First-principles data

[r²SCAN] YRhCuAu [Pmmm]: interband imaginary permittivity ε″ at 0.5 eV = 8.8, interband imaginary permittivity ε″ at 0.75 eV = 16, interband imaginary permittivity ε″ at 1 eV = 28, interband imaginary permittivity ε″ at 1.25 eV = 37, interband imaginary permittivity ε″ at 1.5 eV = 44, interband imaginary permittivity ε″ at 2 eV = 28
[MACE-MPA-0 (machine-learned potential)] La₃NiSn intermetallic [P6₃/mmc, #194], (101̄0) face, 6.4 Å thick layer: E_surf = 0.46 J/m^2
[r²SCAN] scandium iridium silicide Sc₃Ir₂Si₄ [C2/m, #12]: ρλ along the worst axis = 41.4 ×10⁻¹⁶ Ω m²
[r²SCAN] ScIrAl intermetallic [Pnma, #62]: 3d orbital population per Sc atom (occupied states) = 1.8, DOS-weighted average of E − E_F over occupied Sc 3d states = -2.41 eV, 5d orbital population per Ir atom (occupied states) = 8.2, DOS-weighted average of E − E_F over occupied Ir 5d states = -2.92 eV, 3p orbital population per Al atom (occupied states) = 2.3, DOS-weighted average of E − E_F over occupied Al 3p states = -3.48 eV
[r2SCAN+rVV10] potassium zinc chromium telluride KZnCrTe₃ [P2₁/m, #11]: absolute value of the nuclear quadrupole coupling constant of zinc = 7.28 MHz, highest ν_NQR(Zn) = 2.18 MHz, electric field gradient V_zz at Cr = 1.33 ×10²¹ V/m², electric field gradient asymmetry η at the chromium nucleus = 0.51, absolute value of the nuclear quadrupole coupling constant of chromium = 4.84 MHz, highest ν_NQR(Cr) = 2.52 MHz
[r²SCAN] NaBaSc(BO₃)₂ [R3̄, #148]: electric field gradient V_zz at Na = 2.18 ×10²¹ V/m², electric field gradient asymmetry η at the sodium nucleus = 0.00, absolute value of the nuclear quadrupole coupling constant of sodium = 5.48 MHz, highest ν_NQR(Na) = 2.74 MHz, electric field gradient V_zz at Ba = 9.91 ×10²¹ V/m², electric field gradient asymmetry η at the barium nucleus = 0.00
[AM05] HfNi₄Au intermetallic [F4̄3m, #216]: density of states within about 0.2 eV of the Fermi energy = 0.636 states/eV per atom
[r2SCAN+rVV10] CsDy(C₂O₄)(SO₄)·H₂O [P2₁/c, #14]: absolute value of the nuclear quadrupole coupling constant of sulfur = 3.80 MHz, highest ν_NQR(S) = 1.94 MHz
[MS0] CsCl-type plutonium selenide: density of states within about 0.2 eV of the Fermi energy = 1.095 states/eV per atom, average electron speed at the Fermi level = 1.174 10⁵ m/s, degree of spin polarisation around E_F = 99.27 %, largest on-site spin moment = 5.693 Bohr magnetons
[PBEsol] Na2Li4PSb [Pmm2]: transverse elastic wave velocity in the polycrystal = 2.477 km/s, θ_D from the mean sound velocity = 300.6 K
[DD-RSH-CAM] SrO₂ (strontium dioxide) [Pnma, #62]: calculated band gap = 7.00 eV
[r2SCAN+U] SrNiP2O7 [P21/c]: bulk modulus = 72 GPa
[LDA] rubidium potassium silver antimonide Rb₃K₂AgSb₂ [R3̄m, #166], neutral missing Rb atom (VRb) (next to 6 K, 2 Rb and 6 Sb), 32-atom host supercell, chemical potentials taken from the elemental phases: formation energy = 1.33 eV
[HSE06] Rb2Ca2SbBi [P4mm], +3% uniaxial strain along [100]: calculated band gap = 1.68 eV
[vdW-DF3-opt2] HgCr₂Se₄ (mercury chromium selenide) [Fd3̄m, #227]: Cr spin magnetic moment m_s = 2.83 Bohr magnetons [experiment: ordered moment = 3 μB (for Cr, 2 K, saturation magnetization per Cr ion)]
[r²SCAN] Mg₄Se₃S [R3m, #160]: average volume per atom = 25.4 Å3/atom
[r²SCAN] hexagonal samarium(III) phosphate, for T = 600 K: cutoff frequency for 50% of the phonon heat transport = 58 1/cm, cutoff frequency for 90% of the phonon heat transport = 298 1/cm
[r²SCAN] tungsten molybdenum vanadium carbide WMoVC₃ [P6̄, #174]: lowest optical phonon frequency at Γ (imaginary shown as negative) = 199.6 1/cm
[r²SCAN] tantalum tungsten molybdenum silicide Ta₂WMo₂Si₃ [Ibam, #72]: Fermi-level DOS including spin-orbit effects = 0.42 per eV per atom
[r²SCAN] ScTc2O8Cl [P-3m1]: electron effective mass in the ab plane = 0.88 m0, electron effective mass along c = 3.4 m0
[r2SCAN with spin–orbit coupling] β-SrSi2 [I41/amd], electrons (remark: The undoped crystal's own electrons and holes change the coefficient by 10 μV/K or more up to 10²¹ per cm³ at 300 K, up to 10²¹ at 600 K and up to 10²¹ at 900 K, and the second set's often at heavier doping and lower temperature too. Those values hang on the overlap, and on giving electrons and holes the same relaxation time. r2SCAN can close a real gap. HSE06 gives these bands no gap): highest power factor normalised by the relaxation time at 300 K = 0.29 ×10¹⁰ W/(m K² s), highest power factor normalised by the relaxation time at 600 K = 0.32 ×10¹⁰ W/(m K² s), highest power factor normalised by the relaxation time at 900 K = 0.43 ×10¹⁰ W/(m K² s)
[PBEsol] In₃Al₂AsSb₄ [R3m, #160], at a pressure of 4.5 GPa: average volume per atom = 28.8 Å3/atom
[r²SCAN] CaLaPt4In2 [P-6m2]: elastic shear modulus = 35.3 GPa, Young modulus = 95.0 GPa, Poisson ratio = 0.35, calculated density = 11.7 g/cc, bulk modulus (K) = 99.6 GPa, universal anisotropy index A^U = 0.18
[r²SCAN] Li₂Cu₂TeO₆ [C2/m, #12]: energy above hull (E_hull) = 16 meV per atom, E_coh per atom = 4.08 eV/atom, calculated density = 5.14 g/cc, formation energy per atom including spin-orbit coupling = -1.327 eV/atom
[r2SCAN with HSE06 band edges] InAl7N8 [#8], Dy substituting for In, in equilibrium with the host's decomposition products: formation energy for E_F in the middle of the band gap = 1.60 eV
[r²SCAN] cadmium mercury zinc sulfide Cd₂Hg₂ZnS₅ [R3m, #160], under biaxial strain of +1.5% in the (0001) plane: lowest optical phonon frequency at Γ (imaginary shown as negative) = 19.63 1/cm
[r²SCAN] Cu3Si [P63/mmc]: heat of formation = -0.05 eV/atom [experiment: Cu3Si (phase not stated): formation enthalpy = -13.6 kJ/mol]
[r²SCAN] silver zinc indium sulfide AgZn₂InS₄ [I4̄2m, #121]: bandgap pressure coefficient α_P = 40.3 meV/GPa, calculated volumetric deformation potential of the energy gap = -2.79 eV, calculated direct-gap volume deformation potential a_V = -2.79 eV, bulk modulus (K) = 69.2 GPa
[r²SCAN] Co₅Ni intermetallic [P6̄2m, #189]: elastic shear modulus = 88.2 GPa, Young modulus = 234 GPa, Poisson ratio = 0.33, calculated density = 9.23 g/cc, bulk modulus (K) = 229 GPa, universal anisotropy index A^U = 0.55
[r2SCAN+rVV10] Ba3Pd2O4Br2 [I4/mmm]: total magnetic moment per atom = 0.00 μB/atom
[r²SCAN] AgZn3InS5 [P1]: largest longitudinal component of the piezoelectric stress tensor in any direction = 0.28 C/m², maximum longitudinal piezoelectric strain constant = 3.8 pC/N, largest piezoelectric shear constant d = 6.7 pC/N, hydrostatic d coefficient magnitude = 0.6 pC/N, effective g_33 along the optimum direction = 46.4 mV m/N, largest squared thickness coupling factor = 0.7 %
[MN15] magnesium gold gallium selenide Mg₂AuGaSe₄ [I4̄2m, #121], at a pressure of 2 GPa: calculated direct band gap = 3.410 eV